What is the ionization energy of nitrogen (N)? It is 14.53 eV.

Tables give the ionization energy of oxygen (O) as 13.62 eV.

What is the ionization energy of fluorine (F)? It is 17.42 eV.

Neon (Ne)'s ionization energy is 21.56 eV.